First-principles data

When dicobalt boride (Co2B) in Pnma is calculated with r2SCAN + SOC, the μ₀M_spin is 0.97 T. Experiment gives Co2B (I4/mcm) a saturation moment per atom of 0.5222 μB (single crystal, easy-axis spontaneous magnetization from Arrott-Belov plots).
We ran MACE-MPA-0 (machine-learned potential) on ZrTiNi4Si4 in Cmmm and found that its speed of sound (shear waves, polycrystal) is 3.732 km s⁻¹ and its Debye temperature ΘD from the average sound velocity is 521.5 K.
We ran DFT (r2SCAN) on Ir-193 Mossbauer data on Sc5Mg2Ir2In intermetallic in P4/mbm and found that its δ(Ir) relative to metallic Ir is 2.88 mm/s.
When SmAsTe in Pnma is calculated with r2SCAN+rVV10 (remark: 4f levels left out), the ΔE_hull is 0.0 meV per atom, the D_calc is 7.48 g/cm^3 and the E_form (SOC) is -1.431 eV/atom.
We ran r2SCAN+rVV10 on the barium cerium chromium sulfide Ba3CeCrS6 in R-3c and found that its ΔE_hull is 0.0 meV per atom, its cohesive energy (E_coh) is 5.20 eV/atom and its D_calc is 4.63 g/cm^3.
We ran DFT (r2SCAN) on Li7Sn3 intermetallic in P2_1/m and found that its interband part of Im ε(ω) at a photon energy of 0.5 eV is 14, its interband part of Im ε(ω) at a photon energy of 0.75 eV is 12, its interband part of Im ε(ω) at a photon energy of 1 eV is 18, its interband part of Im ε(ω) at a photon energy of 1.25 eV is 20, its interband part of Im ε(ω) at a photon energy of 1.5 eV is 17 and its interband part of Im ε(ω) at a photon energy of 2 eV is 15.
We ran SOGGA11 on IrCuAl2 intermetallic in P-6m2 (remark: without LO-TO splitting) and found that its highest-frequency Γ mode without LO–TO splitting is 349 1/cm.
When the strontium nickel arsenide Sr3Ni4As4 in Immm is calculated with DFT (r2SCAN), the cell volume per atom is 19.4 Å³/atom.
We ran DFT (PBEsol) on barium orthovanadate (Ba3V2O8) in C2/m (remark: doubtful: two programs disagree under PBEsol) and found that its electron band mass is 1.95 m₀.
When amorphous Si0.5Al0.25Y0.25Ox is calculated with DFT (r2SCAN) (remark: a learned potential made the glass), the total dielectric constant (electronic + ionic) is 8.17.
When the magnesium zinc sulfide Mg2ZnS3 in Cc is calculated with Boltzmann equation in r2SCAN+rVV10, the highest-to-lowest directional ratio of lattice thermal conductivity κl at 300 K obtained by solving the BTE with r2SCAN force constants is 1.20, the vdW-corrected r2SCAN phonon thermal conductivity κph in the direction of poorest heat conduction at 300 K is 11.56 W m-1 K-1, the average frequency-normalised phonon linewidth at 300 K (Boltzmann transport, r2SCAN) is 0.91 % and the κl,avg (300 K, phonon BTE, r2SCAN) is 12.75 W m-1 K-1.
When the molybdenum tin platinum sulfide MoSnPtS6 in Cm is calculated with rVV10, the ΔEf is -0.48 eV/atom.
When the F_Se defect in ZnIn2TeSe3 in P1 (Wyckoff 1a (0.65, 0.62, 0.75), at the chemical potential limit that most favors the defect) is calculated with r2SCAN+rVV10 with HSE06 band edges, the E_form (EF at midgap) is 1.17 eV.
We ran r2SCAN+D4 on Al3BN4 in P-43m (under biaxial strain of +0.5% in the (110) plane) and found that its total energy per atom referenced to zero strain is 0.780 meV per atom and its average of the two in-plane principal stresses (tension taken as positive) is 2.722 GPa.
We ran DFT (r2SCAN) on the (110) facet of indium metal (In) in I4/mmm (In-terminated, with In beneath) and found that its mean of the two principal surface stresses (tension positive) is 0.9 N/m.
When Zr6NbBi intermetallic in Amm2 is calculated with r2SCAN+SOC, the DOS near EF (about ±0.4 eV) is 1.099 states/eV per atom.
We ran r2SCAN and r2SCAN+rVV10 on the magnesium gallium aluminum telluride MgGaAlTe4 in I-4 (remark: signs depend on the cell's orientation) and found that its r41 Pockels coefficient is -4.69 pm/V, its r63 Pockels coefficient is -4.11 pm/V, its r13 Pockels coefficient is 1.07 pm/V and its r51 Pockels coefficient is 0.92 pm/V.
When the a-La0.7Ga0.3O1.5/4H-SiC insulator-semiconductor interface is calculated with r2SCAN with hybrid band edges (remark: a learned potential made the glass; this method failed a lab check: barrier for electrons), the conduction-edge offset (La0.7Ga0.3O1.5 relative to 4H-SiC) is 0.112 eV.
We ran r2SCAN+rVV10 on Ag2SbBr6 in Pnnm and found that its color coordinate L* is 47, its CIE 1976 a* coordinate is 1, its b* coordinate in CIELAB colour space is -4 and its CIELAB chroma is 4.
When Cs2TlAcCl6 in P21/c is calculated with r2SCAN+rVV10, the calculated bandgap is 4.80 eV.
We ran DFT (r2SCAN) on K3Na(SO3)2 in P-3m1 and found that its energy spacing of the two uppermost valence bands is 0.15 eV.
We ran Vashishta (force field) on zinc-blende InP in F-43m (+2% biaxial strain in the (110) plane, other dimensions held) and found that its lowest zone-centre optic mode frequency (negative when imaginary) is 287.5 1/cm.
We ran DFT (r2SCAN) on potassium pentafluoroantimonate (K2SbF5) in P2_1/c and found that its K 3p orbital occupancy per atom is 6.0, its K 3p-band center vs. VBM (occupied states) is -11.32 eV, its Sb 5s orbital occupancy per atom is 1.6, its Sb 5s-band center vs. VBM (occupied states) is -5.24 eV, its Sb 5p orbital occupancy per atom is 1.2 and its Sb 5p-band center vs. VBM (occupied states) is -3.75 eV.
When Cs2RbHfOF5 in I4mm is calculated with DFT (r2SCAN), the ΔEf is -3.37 eV/atom.
We ran DFT (r2SCAN) on Ti16Ru15Ag in Fm-3m and found that its ΔEf is -0.76 eV/atom.
We ran DFT (r2SCAN) on Sc9Hf2Zr intermetallic in P4/mmm and found that its B0 is 64 GPa.
When alpha-Bi2O3 in P21/c is calculated with evGW0@PBEsol, the calculated bandgap is 3.23 eV. Experiment gives Bi2O3 (P21/c) a band gap of 2.8 eV (approximate).
When Mg4Pt2PdCu in R-3m is calculated with DFT (PBEsol), the lowest zone-centre optic mode frequency (negative when imaginary) is 69.77 1/cm.
We ran PET-MAD-S 1.6+D3(BJ) (machine-learned potential) on plumbic chloride (PbCl4) in C2/c (at 3 GPa) and found that its lowest zone-centre optic mode frequency (negative when imaginary) is 36.80 1/cm.
When Fm-3m MgSe(100) on Pm-3m PbTiO3(100), fit 2 is calculated with r2SCAN+rVV10 with HSE06 band edges, the ΔEv (MgSe relative to PbTiO3) is 1.58 eV and the ΔEc (MgSe relative to PbTiO3) is 1.41 eV.
We ran r2SCAN+U on Ba2CuMgMo2F14 in C2/c and found that its D_calc is 4.92 g/cm^3.
When mobile holes (h⁺) in cadmium tin fluoride CdSnF6 in R-3 is calculated with r2SCAN + SOC, the maximum power factor divided by relaxation time at 300 K is 35 ×10¹⁰ W/(m K² s), the maximum power factor divided by relaxation time at 600 K is 36 ×10¹⁰ W/(m K² s) and the maximum power factor divided by relaxation time at 900 K is 32 ×10¹⁰ W/(m K² s).